DFT results

LaNbPO (space group P4/nmm, tetragonal)
functional: DFT (r2SCAN)
cell length a: 4.047 Å
length of lattice vector c: 9.262 Å

C15 NbCo2 (space group Fd-3m)
functional: DFT (PBEsol)
cell length a: 6.645 Å
experimental value: a = 6.774 Å (diffraction)

Na2MoO4 (space group Fd-3m, cubic)
functional: DFT (r2SCAN)
cell length a: 9.067 Å
experimental value: a = 9.12 Å (spinel)

Ag5Cu4 (space group R3, rhombohedral), Li substituting for Ag (LiAg) (site 1 of 3), 1 of 20 replaced
functional: DFT (r2SCAN)
cell length a: 4.807 Å
length of lattice vector c: 19.89 Å
average of the 12 shortest interatomic distances from the doping site: 2.732 Å
relative change in volume per atom: -0.706 %

hexagonal YGaO3 (space group P63cm, hexagonal), Te substituting for Ga (TeGa), 1 of 6 replaced
functional: DFT (PBEsol)
cell length a: 6.103 Å
length of lattice vector c: 11.72 Å
average of the 5 shortest interatomic distances from the doping site: 2.242 Å
relative change in volume per atom: 3.675 %

Cu4PbSiS4Se2 (space group Cm), -1.2% biaxial strain in the (001) plane
functional: DFT (r2SCAN)
cell length a: 6.567 Å
b-axis lattice constant: 11.45 Å
length of lattice vector c: 6.694 Å
density: 5.357 g/cm3
mean distance to the closest neighbouring atom: 2.254 Å
minimum distance from S to its nearest neighbors: 2.152 Å

scheelite-type CaMoO4 (space group I41/a, tetragonal)
functional: hybrid DFT (HSE06)
cell length a: 5.247 Å
length of lattice vector c: 11.46 Å
density: 4.210 g/cm3
mean distance to the closest neighbouring atom: 1.881 Å
minimum distance from O to its nearest neighbors: 1.765 Å
maximum distance from O to its first-shell neighbors: 1.765 Å
experimental value: a = 5.23, c = 11.44 Å, density = 4.256 g/cm³ (powellite, tetragonal, X-ray)

Sr2ZnSn2OS6 (space group P-421m)
functional: hybrid DFT (HSE06)
cell length a: 9.730 Å
length of lattice vector c: 6.371 Å
experimental value: a = 9.664, c = 6.33 Å (tetragonal)